DFT results

We ran r2SCAN on monoclinic PrPO₄ (space group P2₁/c) and found that its shear modulus is 60.2 GPa, its Young's modulus is 155 GPa, its Poisson ratio is 0.29, its density is 5.21 g/cm³, its hydrostatic bulk modulus is 121 GPa and its universal anisotropy index is 0.56. As measured, it has a shear modulus of 64 GPa (polycrystal) and a Young's modulus of 164 GPa (polycrystal). We ran optB86b-vdW on cubic ordered VW₀.₅Mo₀.₅ (space group Fm-3m) and found that its density of states within about 0.2 eV of the Fermi level is 0.744 states/eV per atom and its mean Fermi velocity is 6.100 10⁵ m/s. We ran HSE06 on monoclinic Nb₄CuTe₂Se₆ (space group C2/m) and found that its sizes of the largest moments within atomic spheres (Nb) is 0.39 μB. We ran revPBE+D3 on tetragonal CoF₂ (space group P4₂/mnm) (remark: D3 may have made this false) and found that its spin moment of Co is 2.53 μB. Experiment gives CoF2 (P42/mnm) an ordered moment of 2.57 μB (rutile, powder, for Co, neutron diffraction). We ran r²SCAN+rVV10 on monoclinic SnSbSe₃ (space group P2₁/m) and found that its rms displacement at 298 K (Se, a) is 0.131 Å, its rms displacement at 298 K (Se, b) is 0.125 Å and its rms displacement at 298 K (Se, c) is 0.118 Å. When hexagonal ordered W₀.₅Mo₀.₅Se₂ (space group P-6m2) is calculated with r²SCAN + SOC, the valence spin splitting is 0.00 meV and the conduction spin splitting is 76 meV. We ran PET-OMat-S (machine-learned potential) on monoclinic Ba₂SbSiAs (space group P2₁/m) and found that its formation energy is -0.73 eV per atom. We ran r²SCAN + SOC on PtS6Cl2 (space group P-1) and found that its r2SCAN gap with the coupling is 1.70 eV. When a-Ga₂O₃-MgO-In₂O₃-SnO₂ (27.4 mol% Ga₂O₃, 20.7 mol% In₂O₃ and 8.9 mol% SnO₂, balance MgO) is calculated with r²SCAN+rVV10 (remark: a learned potential made the glass), the density is 5.38 g/cm³. When triclinic Cu₂Nb₂B (space group P-1) is calculated with r2SCAN, the magnetic moment is 0.00 μB per atom. When TlNpSbO6 (space group Imma) is calculated with r2SCAN, the nearest neighbours (Sb–O) is 1.97 Å, the nearest neighbours (Np–O) is 2.04 Å and the nearest neighbours (Tl–O) is 2.66 Å. When monoclinic UCe₂Ca₃N₆ (space group C2/m) is calculated with r2SCAN, the states at Fermi level with spin-orbit coupling is 0.59 per eV per atom. We ran HSEsol on cubic Gd₂O₃ (space group Ia-3) and found that its formation energy is -3.65 eV per atom. Experimentally, Gd2O3 (Ia-3) has a formation enthalpy of -1819.6 kJ/mol (298.15 K). When SrSbS2I (space group P21/m) is calculated with r²SCAN+rVV10, the mean Bader charge (Sr) is 1.56 e, the mean Bader charge (Sb) is 1.26 e, the mean Bader charge (S) is -1.04 e and the mean Bader charge (I) is -0.75 e. When tetragonal Al₃Au₄Hf (space group P4/mmm) is calculated with PET-OMat-S (machine-learned potential), the bulk modulus is 122 GPa. We ran HSE06 on tetragonal BiBaRbO₄ (space group I4mm) and found that its calculated band gap is 2.43 eV. We ran r2SCAN on ScHf4Al (space group C2/m) and found that its interband ε2 (3 eV) is 13 and its interband ε2 (5 eV) is 6.7. When a sheet of CdI2 is calculated with BLYP (remark: doubtful: the result may have an error that comes from the set-up or the analysis), the mean in-plane Young's modulus of the sheet is 6.590 N/m. We ran r²SCAN+rVV10 on triclinic C₆H₁₀N₄O₄ (space group P-1) and found that its nearest neighbours (H–N) is 1.03 Å, its nearest neighbours (C–H) is 1.09 Å, its nearest neighbours (C–O) is 1.21 Å and its nearest neighbours (C–N) is 1.33 Å. We ran r2SCAN on monoclinic RuFeP₄ (space group P2/m) (T = 300 K) and found that its median free path (heat carriers) is 60 nm, its median speed (heat carriers) is 4.2 km/s and its median lifetime (heat carriers) is 15 ps. We ran r2SCAN on orthorhombic AuCu₂La₆ (space group Immm) and found that its calculated band gap with spin-orbit coupling is 0.00 eV. When ScB2 on AlN(000-1) is calculated with r2SCAN, the interface energy is 1.60 J/m². We ran r²SCAN+rVV10 on rhombohedral AgLi₂AsI₆ (space group R3) and found that its electrons per atom (filled shells, Ag 4d) is 9.9, its band centre from the valence band top (filled shells, Ag 4d) is -2.99 eV, its electrons per atom (filled shells, As 4s) is 2.0, its band centre from the valence band top (filled shells, As 4s) is -10.35 eV, its electrons per atom (filled shells, As 4p) is 2.7 and its electrons per atom (filled shells, I 5p) is 5.4. When triclinic C₃₀H₃₂N₂ (space group P-1) is calculated with r²SCAN+rVV10, the field gradient Vzz (N) is -11.2 ×10²¹ V/m², the field gradient's asymmetry (N) is 0.01, the quadrupole coupling size (N) is 5.52 MHz and the highest NQR line (N) is 4.15 MHz.